1. Ba2In6Sn3 in P-62m: r2SCAN meta-GGA nearest-neighbour In–Sn distance 2.98 angstrom, nearest-neighbour Ba–Sn distance 3.70 angstrom
2. RbCaH2F in #123, -0.8% uniaxial deformation along [100]: r2SCAN meta-GGA strain-induced change in total energy 0.204 meV atom⁻¹, σ_uniaxial (tensile > 0) -0.458 GPa
3. La3Au3Bi4 in I-43d, holes: HSE06 + spin-orbit coupling (PF/τ)_max (300 K) 14 ×10¹⁰ W/(m K² s), (PF/τ)_max (600 K) 26 ×10¹⁰ W/(m K² s), (PF/τ)_max (900 K) 31 ×10¹⁰ W/(m K² s)
4. Ag3BrCl2 in #9: r2SCAN+rVV10 hole effective mass at 5° from the a* axis 2.0 m0, hole mass along the b-axis 2.6 m0, effective mass of holes at 5° to the c-axis 4.9 m0
5. chalcopyrite-type ZGP: r2SCAN+D3, under hydrostatic pressure bulk modulus K 88 GPa; vs expt.: bulk modulus = 79 GPa (energy-dispersive x-ray diffraction in a diamond anvil cell)
6. Ag2PbGeS4 in #40: r2SCAN meta-GGA average Bader volume per Ag atom 20.6 Å³, average Bader volume per Pb atom 25.1 Å³, average Bader volume per Ge atom 12.5 Å³, average Bader volume per S atom 25.9 Å³
7. Cs2CaYbP2 in #115: HSE06 hybrid DFT computed minimum direct band gap 1.50 eV, computed band gap with SOC 0.90 eV, computed smallest same-k valence-to-conduction gap with SOC 0.93 eV
8. delta-GaSe in P63mc, interstitial H: r2SCAN+rVV10 with HSE06 band edges no-phonon line energy for hole trapping by the defect in charge state 0 1.07 eV, reorganization energy for hole capture by the q = 0 defect 0.97 eV
9. AgRuF7 in #14, point defect V_Ag[0], at the Ag-rich extreme: r2SCAN+rVV10 unrelaxed defect formation energy 4.65 eV, change in total magnetic moment 1 μ_B
10. C12H32N2O20P4Sn6 in #2: r2SCAN+rVV10 volume per atom 10 Å^3/atom; vs expt.: volume = 10.49 Å³/atom (110 K, diffraction)
11. Ag2BeSiSe4 in I-4, Si on Se's site: HSE06 hybrid DFT (+/0) level relative to the valence band maximum 0.40 eV, (+/0) level's depth below the conduction band minimum 2.04 eV, (0/-) level relative to the valence band maximum 1.35 eV, (0/-) level's depth below the conduction band minimum 1.09 eV
12. Pt3Au5 in #65: r2SCAN meta-GGA CIELAB lightness L* 82, CIELAB a* 2, b* (CIELAB color) 4, C*_ab 5
13. SrCu2(SeO3)2Cl2 in #4, (001) surface plane, Cu-terminated, with SeO2Cl beneath: r2SCAN meta-GGA specific surface energy 0.3 J m⁻²
14. InAl2B2As5 in R3m, +2.25% shear strain between [11-20] and [0001]: PET-OMat-S (machine-learned potential) frequency of the lowest Γ-point optical mode (negative values denote imaginary frequencies) 35.26 1/cm
15. BaAu4In2 in I4/mcm: r2SCAN meta-GGA PDOS(E_F) of barium 5d orbitals per eV per atom of Ba 0.64, PDOS(E_F) of gold 5d orbitals per eV per atom of Au 0.10, PDOS(E_F) of indium 5s orbitals per eV per atom of In 0.084, PDOS(E_F) of indium 5p orbitals per eV per atom of In 0.62
16. CaHgGa2Cl8 in R-3: r2SCAN+rVV10 shifted to the HSE06 gap long-wavelength limit of the optical refractive index n_∞ 1.80, ion-clamped dielectric constant 3.25, refractive index n (λ = 589 nm) 1.84, Δn (long-wavelength limit) 0.025, 589 nm birefringence 0.028, ν_d 30